Calculated properties

formula	space group	method	volume [Å³ per atom]	observed
BaBeFO₄P	Cc, no. 9	r²SCAN	12	BaBeFO4P (P1): volume = 12.49 Å³/atom (diffraction)